DFT results

Task: estimate the PBEsol0 result for C3H3IO2 (Cmce) (at 1.5 GPa).
Answer: calculated VBM–CBM gap 4.06 eV

Task: estimate the r2SCAN meta-GGA result for Nd₂MoC₂ (P4₂/mnm, No. 136).
Answer: n(Nd 5d) per atom summed over filled states 2.2, n(Mo 4d) per atom summed over filled states 4.9, Mo 4d-band center vs. EF (occupied states) -3.06 eV, n(C 2p) per atom summed over filled states 3.1 and C 2p-band center vs. EF (occupied states) -3.22 eV

Task: estimate the r2SCAN+U result for SrMoF5 (C2/c).
Answer: Mo quadrupolar coupling constant CQ (absolute value) 4.95 MHz and highest zero-field quadrupole resonance frequency of the Mo nuclei 1.31 MHz

Q: What does r2SCAN+rVV10 give for a fcc Th(111)/cubic LaP(100) junction?
A: The minimum atom–atom distance between film and substrate is 3.01 Å.

Task: estimate the r2SCAN meta-GGA result for Mg₃ZnO₄ (P4/mmm, No. 123).
Answer: modulus of rigidity (G) 118 GPa, elastic modulus (E) 288 GPa, Poisson's ratio (μ) 0.22, ρ_calc 4.46 g/cm^3, B 173 GPa and universal elastic anisotropy (AU) 0.20

Task: estimate the r2SCAN+rVV10 result for the (100) surface plane of C₄H₅CdN₂O₄P (P2₁/c, No. 14) (terminated by H (out of CHN) over CN (out of CHN) and C₂H₂).
Answer: energy per unit area to cleave the crystal 16.7 meV/Å^2 and mean in-plane tensile surface stress 0.2 N/m

Q: What does r2SCAN shifted to the HSE06 gap give for TlCaIO₆ (P3̄1c, No. 163)?
A: The absorption threshold for vertical transitions at α = 1 μm⁻¹ is 3.85 eV, the calculated offset of the absorption onset above the band gap is 0.55 eV, the absorption threshold for vertical transitions at α = 10 μm⁻¹ is 4.71 eV, the direct-transition absorption coefficient α(589 nm) is 0.00 per μm and the ideal PCE at 0.5 μm absorber thickness (direct transitions only) is 0.5 %.

Task: estimate the r2SCAN meta-GGA result for Ba₂Pd₅Au₅ (Pmmm, No. 47).
Answer: N(EF) with SOC 0.25 per eV per atom

Task: estimate the MS1 result for Sc₂InGaN₄ (R3̄m, No. 166).
Answer: formation energy per atom -0.88 eV/atom

Q: What does SCAN+rVV10 give for CsSrBr₃ (R3c, No. 161) (remark: doubtful: it includes the strain energy of another functional's geometry)?
A: The formation energy per atom is -2.43 eV/atom.

Q: What does r2SCAN+U give for Ca16V15MoO48 (P-1) (remark: the magnetic order is undecided)?
A: The magnetic moment is 0.11 μ_B/atom.

Task: estimate the DFT (PBEsol) result for LaTi₂Pd₂ (Fmmm, No. 69) (remark: doubtful: it relaxed to a cell whose proportions differ from the given one's by over 8%).
Answer: volume 20.2 Å3/atom

Task: estimate the revPBE+D3 result for Ag8GeS6 (Pna21).
Answer: lattice parameter a 14.915 Å, cell parameter along the b axis 7.255 Å and c-axis length 10.491 Å
As measured, it has a = 15.149, b = 7.476, c = 10.589 Å (diffraction, on the paper's own axes).

Task: estimate the r2SCAN+rVV10 result for Pd₂PtBi₆ (P3̄1m, No. 162).
Answer: volume 26.6 Å3/atom

Task: estimate the r2SCAN+rVV10 with HSE06 band edges result for Br substituting for S in Zn₄(P₂S₆)₃ (C2/m, No. 12) (8j site at (0.08, 0.35, 0.34), most favorable growth conditions for the defect).
Answer: defect formation energy of the +1 charge state for EF at the valence band edge 0.21 eV, defect formation energy of the 0 charge state for EF at the valence band edge 1.67 eV and defect formation energy of the -1 charge state for EF at the valence band edge 3.40 eV

Q: What does r2SCAN meta-GGA give for Ni₂Pt (Cmcm, No. 63)?
A: The magnetic moment is 0.66 μ_B/atom.

Q: What does r2SCAN meta-GGA give for TiSn(PO₄)₂ (P2₁/m, No. 11) (evaluated at temperature T = 600 K)?
A: The frequency ω at which the normalized cumulative κL reaches 50% is 65 cm-1 and the frequency ω at which the normalized cumulative κL reaches 90% is 388 cm-1.

Q: What does r2SCAN meta-GGA give for the (311) surface of Zr3Ta2Ga3C (Cmcm)?
A: The surface energy per unit area is 2.05 J m⁻².

Task: estimate the MS2 result for Mg₅OSe₄ (Immm, No. 71).
Answer: calculated minimum direct energy gap 1.915 eV

Task: estimate the r2SCAN+U result for Cs₂Cu₃IrF₁₂ (R3̄m, No. 166).
Answer: Cu quadrupolar coupling constant CQ (absolute value) 118 MHz and highest zero-field quadrupole resonance frequency of the Cu nuclei 59.2 MHz

Q: What does r2SCAN+rVV10 give for NiAl(110) in contact with VN(110)?
A: The ideal work of separation (W_sep) is 3.13 J m⁻², the Wad (capped at 2γ_metal) is 3.13 J m⁻², the contact angle θ is 56 ° and the interfacial separation is 1.94 Å.

Task: estimate the r2SCAN+rVV10 result for La₃NSe₂ (C2/c, No. 15).
Answer: energy width ΔE of the hyperbolic window 0.00 eV and mean imaginary part of the interband dielectric function from 800 to 2500 nm 7.1

Q: What does DFT (PBEsol) give for Fr₂KI₃ (P3̄m1, No. 164) (P3m1 ordered phase, 33% dissimilar pairs)?
A: The formation energy per atom is -1.61 eV/atom.

Task: estimate the HISS result for Hf₂PdSb₃ (P4̄m2, No. 115).
Answer: electronic DOS in a window of about ±0.2 eV centered on the Fermi energy 0.303 states/eV per atom